First-principles data

tetragonal AgCuIn2Se4 (space group I-4, #82)
functional: r2SCAN+rVV10
mean Bader effective charge QB of Ag: 0.30 e
mean Bader effective charge QB of Cu: 0.43 e
mean Bader effective charge QB of In: 1.12 e
mean Bader effective charge QB of Se: -0.74 e

CsRbCd2OSe2 (space group P-1)
functional: DFT-r2SCAN
effective mass of electrons: 0.24 m_0

triclinic CsPbVI6 (space group P1, #1)
functional: r2SCAN+U+rVV10
V/N: 40 Å³ per atom

cubic Ti6RuPd (space group Pm-3, #200)
functional: MACE-MPA-0 (machine-learned potential)
remark: without LO-TO splitting
maximum zone-center phonon frequency (no LO-TO splitting): 279 cm⁻¹

monoclinic Ba2SnGeN (space group P2_1/m, #11)
functional: r2SCAN+rVV10
stiffness coefficient c11: 94.6 GPa
stiffness coefficient c12: 19.0 GPa
stiffness coefficient c13: 24.7 GPa
stiffness coefficient c22: 86.9 GPa
stiffness coefficient c23: 27.3 GPa
stiffness coefficient c33: 66.7 GPa

tetragonal Y3Pt2Zn (space group P4/mmm, #123)
functional: DFT-HSE06
B0: 96 GPa

trigonal SrLa2Se3 (space group P-3m1, #164)
functional: r2SCAN+rVV10
average Bader volume of Sr: 19.2 Å^3
average Bader volume of La: 23.7 Å^3
average Bader volume of Se: 35.4 Å^3

trigonal strontium closo-dodecaborate (space group P31c, #159)
functional: DFT-r2SCAN
Sr phonon band center: 99 cm⁻¹
B phonon band center: 726 cm⁻¹
H phonon band center: 1388 cm⁻¹

orthorhombic PbCuO2 (space group Imma, #74)
functional: a learned potential, on a structure that the potential relaxed and DFT didn't
V_MLIP (MLIP-relaxed geometry, not DFT-relaxed): 13.88 Å³ per atom
energy of formation ΔEf from a machine-learned interatomic potential at the geometry optimized with that potential rather than DFT: -0.933 eV per atom
machine-learned force field energy above the hull of competing phases (MLFF-optimised geometry, not optimised by DFT): 15 meV/atom

monoclinic Cu5TaO6(13-1) (space group C2/m, #12)
functional: r2SCAN+U+rVV10
γ_surf: 0.9 J m-2

tetragonal Hf2PdCu2(100) (space group P4/mbm, #127), 13.6 Å film
functional: r2SCAN+SOC
theoretical bandgap: 0.0 eV

galena (lead monosulfide)
functional: DFT (LDA)
remark: without LO-TO splitting
maximum zone-center phonon frequency (no LO-TO splitting): 78 cm⁻¹
observed: highest zone-centre phonon 65.04 cm⁻¹ (300 K, zone-centre TO phonon)